Computed values

Task: estimate the DFT (r2SCAN) result for Ca$_{5}$Ga$_{6}$O$_{14}$ in Cmc2$_{1}$ (calculated at 600 K).
Answer: phonon thermal conductivity 1.6 W/(m·K), isotopically pure κ$_{ph}$ 1.6 W/(m·K), lattice thermal conductivity at a crystallite size of 100 nm 1.5 W/(m·K), thermal diffusivity of the lattice 0.55 mm²/s, volumetric specific heat at constant volume 2.83 MJ/(m³ K) and specific-heat-weighted anharmonic phonon linewidth in percent of frequency 6.6

Q: What does r2SCAN+rVV10 give for K$_{3}$Ag$_{2}$PbCl$_{9}$ in P$\bar{3}$m1?
A: The volume-specific absorption cross-section σ$_{abs}$/V of a small sphere in H₂O (400–700 nm) is 11 μm²/μm³ and the volume-specific absorption cross-section σ$_{abs}$/V of a small sphere in H₂O (700–1350 nm) is 26 μm²/μm³.

Q: What does DFT (r2SCAN) give for rock-salt CdO ((110) in-plane biaxial strain of -0.75%)?
A: The min. optical phonon freq. at Γ (imag. as negative) is 259.9 cm^-1.

Task: estimate the r2SCAN+rVV10 result for Rb$_{2}$AuHCl$_{6}$ in I4/mmm.
Answer: heat of formation -1.3 eV/atom

Q: What does r2SCAN+D3(BJ) give for Nb$_{4}$ZnSnC$_{2}$ in P$\bar{6}$m2?
A: The DOS near E$_{F}$ (about ±0.2 eV) is 0.491 states/eV per atom.

Q: What does r2SCAN with HSE06 band edges give for the H$_\text{i}$ defect in beta-MgMoO$_{4}$ in C2/m?
A: The ZPL (h⁺ capture at q = 0) is 3.62 eV, the structural relaxation energy after a defect of charge 0 captures a hole is 0.98 eV, the mean energy of the phonons coupled to hole capture by a centre of charge 0 is 83 meV, the lower bound on the Huang–Rhys factor S for hole capture in charge state 0 is 11.9, the classical nonradiative hole-trapping barrier (defect charge 0 before capture) is 1.78 eV and the E$_{em}$ (radiative h⁺ capture, initial charge 0) is 2.64 eV.

Task: estimate the DFT (r2SCAN) result for Hf$_{6}$RuIn$_{2}$ in P$\bar{6}$2m.
Answer: R at λ = 450 nm 47 %, R at λ = 550 nm 47 %, R at λ = 633 nm 47 % and R at λ = 650 nm 49 %

Q: What does PBEsol with spin–orbit coupling give for CeRh3 in Pm-3m?
A: The plasma frequency is 5.5 eV, the rms Fermi velocity √⟨v_F²⟩ is 0.48 ×10⁶ m/s, the N_↑(E$_{F}$) + N_↓(E$_{F}$) is 0.78 per eV per atom, the EPC constant λ is 0.29, the electron-phonon coupling parameter for transport is 0.31 and the phonon energy at 50% of the integrated transport EPC strength λ$_{tr}$ is 16 meV.

Task: estimate the DFT (r2SCAN) result for CsAuHgSe$_{2}$ in Cmme.
Answer: computed bandgap energy 1.6 eV

Task: estimate the Boltzmann equation in PET-MAD, on a structure that the potential relaxed and DFT didn't result for SrCu2O4 in I41/a (temperature: 300).
Answer: mean phonon thermal conductivity κ$_{ph}$ at 300 K from the Peierls-Boltzmann equation with a learned interatomic potential 12.40 W/(m·K), largest principal value of the lattice thermal conductivity tensor at 300 K (machine learning interatomic potential, phonon BTE) 12.44 W/(m·K), smallest principal value of the MLIP-based BTE lattice thermal conductivity tensor at 300 K 12.32 W/(m·K), κ$_{L}$,max/κ$_{L}$,min at 300 K (MLIP, BTE) 1.01, Tr(κ$_{L}$)/3 of the isotope-pure crystal at 300 K from the phonon Boltzmann equation with an ML interatomic potential 12.48 W/(m·K) and mean frequency-normalised phonon linewidth at 300 K from MLIP-based Boltzmann transport 1.39 %

Q: What does r2SCAN+rVV10 give for amorphous Hf83La10Sc7 oxide (remark: a learned potential made the glass)?
A: The density is 8.734 g/cc, the elastic modulus is 139.326 GPa, the mean cationic coordination number ⟨CN⟩ is 6.435, the average distance between bonded atoms is 2.150 angstrom and the formation energy relative to the pure elements is -3.749 eV/atom.

Q: What does r2SCAN with spin–orbit coupling give for AgCu$_{2}$TaS$_{4}$ in P$\bar{4}$2m?
A: The intrinsic electron or hole concentration at 900 K is 1.1e+15 cm⁻³.

Q: What does DFT (r2SCAN) give for Hf$_{4}$ZrFe$_{5}$ in P4/mmm?
A: The magnetization M is 0.0 μ_B/atom.

Task: estimate the DFT (r2SCAN) result for CaMgCu in P$\bar{6}$2m.
Answer: absolute value of the nuclear quadrupole coupling constant of magnesium 2.50 MHz and Mg NQR frequency ν$_{NQR}$ (highest line) 0.695 MHz

Q: What does DFT (r2SCAN) give for HfFe5B2 in Immm?
A: The fractional change in magnetic moment per fractional change in volume is 0.84 and the modulus of hydrostatic compression is 206 GPa.

Task: estimate the DFT-PBEsol result for MgAgSb in P63mc.
Answer: elastic tensor component C$_{33}$ 102.8 GPa, elastic tensor component C$_{44}$ 17.56 GPa, Poisson's ratio (Voigt–Reuss–Hill average) 0.396, polycrystalline P-wave velocity 3.666 km s⁻¹, transverse acoustic velocity v$_{T}$ in polycrystalline form 1.519 km s⁻¹ and elastic-constant Debye temperature T$_{D}$ 182.1 K
As measured, MgAgSb (I-4c2) has a longitudinal speed of sound of 3.36 km/s and a transverse speed of sound of 1.715 km/s.

Task: estimate the r2SCAN+rVV10 result for CsAgScCl$_{5}$ in C2/c.
Answer: energy spacing of the two uppermost valence bands 0.14 eV

Q: What does r2SCAN+rVV10 give for the TiSb$_{2}$(101) (I4/mcm)/AgAuF$_{4}$(110) (I4/mcm) interface (remark: this method failed a lab check: work of separation)?
A: The interface separation energy is 4.61 J/m^2.

Task: estimate the DFT (r2SCAN) result for Cu2HfSe3 in C2/m.
Answer: frequency of the most intense IR-active phonon 107 cm^-1, intensity of the strongest IR band 224 km/mol, total infrared absorption intensity 752 km/mol and highest longitudinal-optic (LO) polar mode frequency 249 cm^-1

Q: What does DFT (r2SCAN) give for AgZn$_{4}$Ga in C2/m?
A: The Fermi-level DOS projected onto Ag 4d orbitals (per eV per Ag atom) is 0.046, the Fermi-level DOS projected onto Zn 3d orbitals (per eV per Zn atom) is 0.008, the Fermi-level DOS projected onto Ga 4s orbitals (per eV per Ga atom) is 0.075 and the Fermi-level DOS projected onto Ga 4p orbitals (per eV per Ga atom) is 0.37.

Task: estimate the DFT (r2SCAN) result for YbCuW$_{2}$O$_{8}$ in P2/c (calculated at 300 K).
Answer: intragrain lattice thermal conductivity along a for a grain size of 100 nm 2.4 W/(m·K), κ$_{L}$ ∥ b (within one 100 nm grain) 0.88 W/(m·K) and c-axis lattice thermal conductivity of a single 100 nm grain 1.6 W/(m·K)

Task: estimate the DFT (r2SCAN) result for langasite-type La$_{3}$Ga$_{5}$HfO$_{14}$.
Answer: shortest Ga–O distance 1.80 angstrom, shortest Hf–O distance 2.08 angstrom and shortest La–O distance 2.43 angstrom

Q: What does r2SCAN+D3(BJ) give for beta-cristobalite SiO$_{2}$ in I$\bar{4}$2d ((110) in-plane biaxial strain of +1.5%)?
A: The computed bandgap energy is 6.5 eV.
Experimentally, unstrained SiO2 (phase not stated) has a band gap of 9.0 eV (300 K).

Task: estimate the DD-RSH-CAM result for the V$_\text{Se}$ defect in Be$_{2}$TeSe in I$\bar{4}$2d.
Answer: transition level ε(1+/2+) measured from the VBM 1.66 eV, transition level ε(1+/2+) measured down from the CBM 1.61 eV, transition level ε(0/1+) measured from the VBM 1.73 eV, transition level ε(0/1+) measured down from the CBM 1.54 eV, transition level ε(2−/0) measured from the VBM 2.78 eV and transition level ε(2−/0) measured down from the CBM 0.50 eV

Q: What does r2SCAN+rVV10 give for Li2BeSiO4 in Pc?
A: The heat of formation is -2.9 eV/atom.

Task: estimate the DFT (r2SCAN) result for HfTa2N2Se2 in P-3m1.
Answer: density 10.98 g/cc, ΔE vs. competing phases 127 meV atom⁻¹ and atomisation energy per atom 6.59 eV/atom

Task: estimate the PET-OMAD-S (machine-learned potential) result for Ag$_{3}$Ga in P$\bar{6}$m2.
Answer: elastic tensor component C$_{44}$ 24.43 GPa, Poisson's ratio (Voigt–Reuss–Hill average) 0.399, polycrystalline P-wave velocity 3.653 km s⁻¹, transverse acoustic velocity v$_{T}$ in polycrystalline form 1.496 km s⁻¹ and elastic-constant Debye temperature T$_{D}$ 197.9 K

Task: estimate the DFT (r2SCAN) result for Zr$_{4}$InSnC$_{2}$ in P$\bar{6}$m2.
Answer: resistivity ρ$_{a}$ at T = 300 K 16 uOhm cm and electrical resistivity along the c axis at 300 K 44 uOhm cm

Task: estimate the GAM result for L12 CoPt$_{3}$.
Answer: min. optical phonon freq. at Γ (imag. as negative) 124.4 cm^-1

Task: estimate the DFT (r2SCAN) result for the (001) facet of Y$_{2}$Al in Pnma (outermost layer Y, subsurface Al).
Answer: work function φ 3.3 eV

Task: estimate the r2SCAN+rVV10 result for C$_{5}$H$_{2}$Cl$_{2}$N$_{4}$ in P2$_{1}$2$_{1}$2$_{1}$.
Answer: hole effective mass along [010] 2.6 m_e, hole effective mass along c 12 m_e and m*$_{h}$,a 38 m_e

Q: What does PBE0, of the electrons alone, at long wavelengths give for ThHf2O6 in C2/m?
A: The birefringence magnitude is 0.062 and the index of refraction is 1.943.